DFT results

K2Te5 (C2/m) was studied in r2SCAN meta-GGA, where its lowest q = 0 optical phonon frequency ν_opt (minus sign if imaginary) equals 45.82 cm^-1, its orientation-averaged linear thermal expansion coefficient αL(300 K) equals 31.57 ppm/K, its overall Grueneisen parameter (T = 300 K) equals 1.460, its heat capacity at constant pressure (300 K) equals 179.06 J/(mol K) and its third-law entropy at 298.15 K equals 356.65 J/(mol K).
GaAl3N4 (Pm) was studied in PET-OMAD-S (machine-learned potential), where its lowest q = 0 optical phonon frequency ν_opt (minus sign if imaginary) equals 165.0 cm^-1, its orientation-averaged linear thermal expansion coefficient αL(300 K) equals 3.380 ppm/K, its overall Grueneisen parameter (T = 300 K) equals 0.781, its heat capacity at constant pressure (300 K) equals 128.48 J/(mol K) and its third-law entropy at 298.15 K equals 95.36 J/(mol K).
Ga4PAs2Sb (R3m) was studied in DFT (PBEsol), where its lowest q = 0 optical phonon frequency ν_opt (minus sign if imaginary) equals 39.81 cm^-1, its orientation-averaged linear thermal expansion coefficient αL(300 K) equals 6.383 ppm/K, its linear thermal expansivity normal to the c-axis at 300 K equals 6.640 ppm/K, its linear thermal expansivity along c at 300 K equals 5.867 ppm/K, its overall Grueneisen parameter (T = 300 K) equals 0.769 and its heat capacity at constant pressure (300 K) equals 185.92 J/(mol K).
CaAg2Te2 (P-3m1) was studied in DFT (PBEsol), where its lowest q = 0 optical phonon frequency ν_opt (minus sign if imaginary) equals 42.41 cm^-1, its orientation-averaged linear thermal expansion coefficient αL(300 K) equals 19.04 ppm/K, its linear thermal expansivity normal to the c-axis at 300 K equals 27.47 ppm/K, its overall Grueneisen parameter (T = 300 K) equals 1.869, its heat capacity at constant pressure (300 K) equals 125.85 J/(mol K) and its third-law entropy at 298.15 K equals 238.05 J/(mol K).
Au3TaSe2Te2 (Cmm2) was studied in PET-OMAD-S (machine-learned potential), where its lowest q = 0 optical phonon frequency ν_opt (minus sign if imaginary) equals 30.28 cm^-1, its orientation-averaged linear thermal expansion coefficient αL(300 K) equals 6.364 ppm/K, its overall Grueneisen parameter (T = 300 K) equals 0.402, its heat capacity at constant pressure (300 K) equals 193.68 J/(mol K) and its third-law entropy at 298.15 K equals 367.68 J/(mol K).
TiOsIrIn (F-43m) was studied in DFT (PBEsol), where its lowest q = 0 optical phonon frequency ν_opt (minus sign if imaginary) equals 163.7 cm^-1, its orientation-averaged linear thermal expansion coefficient αL(300 K) equals 7.120 ppm/K, its overall Grueneisen parameter (T = 300 K) equals 2.027, its heat capacity at constant pressure (300 K) equals 95.48 J/(mol K) and its third-law entropy at 298.15 K equals 132.12 J/(mol K).
hexagonal chromium disilicide (CrSi2) was studied in r2SCAN meta-GGA, where its lowest q = 0 optical phonon frequency ν_opt (minus sign if imaginary) equals 210.6 cm^-1, its orientation-averaged linear thermal expansion coefficient αL(300 K) equals 7.292 ppm/K, its linear thermal expansivity normal to the c-axis at 300 K equals 7.804 ppm/K, its linear thermal expansivity along c at 300 K equals 6.268 ppm/K, its overall Grueneisen parameter (T = 300 K) equals 1.669 and its heat capacity at constant pressure (300 K) equals 60.81 J/(mol K). Measurements on it find a linear thermal expansion coefficient of 12.9 10⁻⁶/K (C40, 298 to 973 K), a linear thermal expansion coefficient of 14.58 10⁻⁶/K (in the basal plane, 295 to 800 K, powder X-ray diffraction), a linear thermal expansion coefficient of 7.4 10⁻⁶/K (along c, 293 to 873 K), a Grüneisen parameter of 2 (295 K, approximate) and a heat capacity of 63.58 J/(mol K) (298.15 K).
Ti2MoGa (P4/mmm) was studied in DFT (PBEsol), where its lowest q = 0 optical phonon frequency ν_opt (minus sign if imaginary) equals 167.7 cm^-1, its orientation-averaged linear thermal expansion coefficient αL(300 K) equals 8.121 ppm/K, its overall Grueneisen parameter (T = 300 K) equals 1.479, its heat capacity at constant pressure (300 K) equals 94.88 J/(mol K) and its third-law entropy at 298.15 K equals 114.88 J/(mol K).
MgCu2Zn (Fm-3m) was studied in DFT (PBEsol), where its lowest q = 0 optical phonon frequency ν_opt (minus sign if imaginary) equals 125.8 cm^-1, its orientation-averaged linear thermal expansion coefficient αL(300 K) equals 21.40 ppm/K, its overall Grueneisen parameter (T = 300 K) equals 2.271, its heat capacity at constant pressure (300 K) equals 98.56 J/(mol K) and its third-law entropy at 298.15 K equals 140.84 J/(mol K).
GeSiO4 (Cmmm) was studied in DFT (PBEsol), where its lowest q = 0 optical phonon frequency ν_opt (minus sign if imaginary) equals 178.6 cm^-1, its orientation-averaged linear thermal expansion coefficient αL(300 K) equals 4.802 ppm/K, its overall Grueneisen parameter (T = 300 K) equals 1.210, its heat capacity at constant pressure (300 K) equals 95.34 J/(mol K) and its third-law entropy at 298.15 K equals 68.16 J/(mol K).
Within r2SCAN meta-GGA, Ba2CdWO6 (I4/m) is found to have a lowest q = 0 optical phonon frequency ν_opt (minus sign if imaginary) of 38.37 cm^-1, an orientation-averaged linear thermal expansion coefficient αL(300 K) of 9.976 ppm/K, an overall Grueneisen parameter (T = 300 K) of 1.708, a heat capacity at constant pressure (300 K) of 209.4 J/(mol K) and a third-law entropy at 298.15 K of 266.6 J/(mol K).
Ni2Si3 (P63/mmc) was studied in DFT (PBEsol), where its lowest q = 0 optical phonon frequency ν_opt (minus sign if imaginary) equals 101.8 cm^-1, its orientation-averaged linear thermal expansion coefficient αL(300 K) equals 9.072 ppm/K, its overall Grueneisen parameter (T = 300 K) equals 1.660, its heat capacity at constant pressure (300 K) equals 110.20 J/(mol K) and its third-law entropy at 298.15 K equals 115.80 J/(mol K).
MoAl5 (P6322) was studied in r2SCAN meta-GGA, where its lowest q = 0 optical phonon frequency ν_opt (minus sign if imaginary) equals 153.8 cm^-1, its orientation-averaged linear thermal expansion coefficient αL(300 K) equals 9.456 ppm/K, its linear thermal expansivity normal to the c-axis at 300 K equals 9.917 ppm/K, its linear thermal expansivity along c at 300 K equals 8.532 ppm/K, its overall Grueneisen parameter (T = 300 K) equals 1.581 and its heat capacity at constant pressure (300 K) equals 132.72 J/(mol K).
Si7C (I-42m) was studied in PET-OMAD-S (machine-learned potential), where its lowest q = 0 optical phonon frequency ν_opt (minus sign if imaginary) equals 155.7 cm^-1, its orientation-averaged linear thermal expansion coefficient αL(300 K) equals 1.787 ppm/K, its overall Grueneisen parameter (T = 300 K) equals 0.318, its heat capacity at constant pressure (300 K) equals 151.36 J/(mol K) and its third-law entropy at 298.15 K equals 141.28 J/(mol K).
Within DFT (PBEsol), AlGa3P3As (Pm) is found to have a lowest q = 0 optical phonon frequency ν_opt (minus sign if imaginary) of 62.06 cm^-1, an orientation-averaged linear thermal expansion coefficient αL(300 K) of 4.842 ppm/K, an overall Grueneisen parameter (T = 300 K) of 0.673, a heat capacity at constant pressure (300 K) of 175.84 J/(mol K) and a third-law entropy at 298.15 K of 212.32 J/(mol K).
Within r2SCAN meta-GGA, Nb3Ru (P4/mmm) is found to have a lowest q = 0 optical phonon frequency ν_opt (minus sign if imaginary) of 132.4 cm^-1, an orientation-averaged linear thermal expansion coefficient αL(300 K) of 5.870 ppm/K, an overall Grueneisen parameter (T = 300 K) of 1.606, a heat capacity at constant pressure (300 K) of 96.24 J/(mol K) and a third-law entropy at 298.15 K of 124.80 J/(mol K).
Within PET-OMAD-S (machine-learned potential), ScNiAl2 (Cmcm) is found to have a lowest q = 0 optical phonon frequency ν_opt (minus sign if imaginary) of 154.2 cm^-1, an orientation-averaged linear thermal expansion coefficient αL(300 K) of 9.512 ppm/K, an overall Grueneisen parameter (T = 300 K) of 1.228, a heat capacity at constant pressure (300 K) of 90.56 J/(mol K) and a third-law entropy at 298.15 K of 101.36 J/(mol K).
Within DFT (PBEsol), WMoIrPt (Pmmm) is found to have a lowest q = 0 optical phonon frequency ν_opt (minus sign if imaginary) of 95.16 cm^-1, an orientation-averaged linear thermal expansion coefficient αL(300 K) of 6.483 ppm/K, an overall Grueneisen parameter (T = 300 K) of 2.416, a heat capacity at constant pressure (300 K) of 98.24 J/(mol K) and a third-law entropy at 298.15 K of 139.20 J/(mol K).
Ni2Si (dinickel silicide) (Fm-3m) was studied in DFT (PBEsol), where its lowest q = 0 optical phonon frequency ν_opt (minus sign if imaginary) equals 248.9 cm^-1, its orientation-averaged linear thermal expansion coefficient αL(300 K) equals 8.622 ppm/K, its overall Grueneisen parameter (T = 300 K) equals 1.573, its heat capacity at constant pressure (300 K) equals 67.20 J/(mol K) and its third-law entropy at 298.15 K equals 73.83 J/(mol K). Experiment gives Ni2Si (Pnma) a linear thermal expansion coefficient of 16.5 10⁻⁶/K (298 K) and a heat capacity of 16.8 cal/(mol K) (293 K).
CdSiPAs (I212121) was studied in PET-OMAD-S (machine-learned potential), where its lowest q = 0 optical phonon frequency ν_opt (minus sign if imaginary) equals 49.29 cm^-1, its orientation-averaged linear thermal expansion coefficient αL(300 K) equals 5.971 ppm/K, its overall Grueneisen parameter (T = 300 K) equals 0.786, its heat capacity at constant pressure (300 K) equals 88.80 J/(mol K) and its third-law entropy at 298.15 K equals 122.52 J/(mol K).
WNi2 (Immm) was studied in PET-OMAD-S (machine-learned potential), where its lowest q = 0 optical phonon frequency ν_opt (minus sign if imaginary) equals 149.0 cm^-1, its orientation-averaged linear thermal expansion coefficient αL(300 K) equals 7.997 ppm/K, its overall Grueneisen parameter (T = 300 K) equals 1.919, its heat capacity at constant pressure (300 K) equals 70.59 J/(mol K) and its third-law entropy at 298.15 K equals 88.56 J/(mol K).
LaZrB4 (P6/mmm) was studied in DFT (PBEsol), where its lowest q = 0 optical phonon frequency ν_opt (minus sign if imaginary) equals 146.5 cm^-1, its orientation-averaged linear thermal expansion coefficient αL(300 K) equals 5.458 ppm/K, its linear thermal expansivity normal to the c-axis at 300 K equals 5.015 ppm/K, its linear thermal expansivity along c at 300 K equals 6.345 ppm/K, its overall Grueneisen parameter (T = 300 K) equals 1.201 and its heat capacity at constant pressure (300 K) equals 105.30 J/(mol K).
alpha-NaFeO2-type SrHfN2 was studied in PET-OMAD-S (machine-learned potential), where its lowest q = 0 optical phonon frequency ν_opt (minus sign if imaginary) equals 97.74 cm^-1, its orientation-averaged linear thermal expansion coefficient αL(300 K) equals 10.03 ppm/K, its linear thermal expansivity normal to the c-axis at 300 K equals 6.504 ppm/K, its linear thermal expansivity along c at 300 K equals 17.07 ppm/K, its overall Grueneisen parameter (T = 300 K) equals 1.990 and its heat capacity at constant pressure (300 K) equals 83.88 J/(mol K).
VWCr2 (Fm-3m) was studied in r2SCAN meta-GGA, where its lowest q = 0 optical phonon frequency ν_opt (minus sign if imaginary) equals 235.4 cm^-1, its orientation-averaged linear thermal expansion coefficient αL(300 K) equals 5.614 ppm/K, its overall Grueneisen parameter (T = 300 K) equals 1.584, its heat capacity at constant pressure (300 K) equals 91.00 J/(mol K) and its third-law entropy at 298.15 K equals 97.44 J/(mol K).